With PBE, we obtain for ZnRbP [P63/mmc] a density of 3.74 g/cm^3, an E_compound − E_competing phases of -83 meV/atom and an atomisation energy per atom of 2.22 eV atom⁻¹.
Calculations on MoP [P-6m2] with PBEsol yield an elastic Debye temperature θ_D of 603.9 K. As measured, it has a Debye temperature of 573 K (hexagonal WC-type, single crystal, calorimetric, specific heat).
With HSE06, we obtain for PtK2As2 [Cmcm] a calculated VBM–CBM gap of 0.87 eV.
With HSE06 with spin-orbit coupling, we obtain for CuAu-ordered copper aluminum disulfide a calculated VBM–CBM gap of 2.75 eV. Experimentally, CuAlS2 (chalcopyrite, I-42d) has a band gap of 3.49 eV.